Simulation summary

With DFT-PBEsol, we obtain for wurtzite ZnS (wurtzite starting geometry) (remark: without LO-TO splitting) a top optical phonon of 337 cm-1. As measured, ZnS (F-43m) has a highest zone-centre phonon of 277 cm⁻¹ (Raman scattering at room temperature). With DFT (r2SCAN), we obtain for Ca2ScSbO6 [R3] (remark: without LO-TO splitting) a top optical phonon of 766 cm-1. Calculations on gamma-TiAl (under 20 GPa pressure) with DFT (r2SCAN) (remark: without LO-TO splitting) yield a top optical phonon of 390 cm-1. With DFT-PBEsol, we obtain for intermetallic CaGa2 [R-3m] (remark: without LO-TO splitting) a top optical phonon of 194 cm-1. With DFT (r2SCAN), we obtain for V2MoO8 (vanadium molybdenum oxide) [Pmn21] (remark: without LO-TO splitting) a top optical phonon of 1022 cm-1. Calculations on RbSnAs (rubidium tin arsenide) [P63mc] with DFT-PBEsol (remark: without LO-TO splitting) yield a top optical phonon of 211 cm-1. With PET-OMat-S (machine-learned potential), we obtain for Ir2CS [P63/mmc] (remark: without LO-TO splitting) a top optical phonon of 398 cm-1. With DFT-PBE, we obtain for Nb2CO [P-6m2] (remark: without LO-TO splitting) a top optical phonon of 627 cm-1. Calculations on α-Zr [P63/mmc] with EAM (force field) (remark: without LO-TO splitting) yield a top optical phonon of 181 cm-1. With DFT (r2SCAN), we obtain for GaB2N2P [I-4m2] (remark: without LO-TO splitting) a top optical phonon of 943 cm-1. With r²SCAN+rVV10, we obtain for SrSeO3 [P21/m] (remark: without LO-TO splitting) a top optical phonon of 812 cm-1. Calculations on Zn6SeS2Te3 [P31m] (-1.6% biaxial strain parallel to (0001)) with PET-OMat-S (machine-learned potential) (remark: without LO-TO splitting) yield a top optical phonon of 284 cm-1.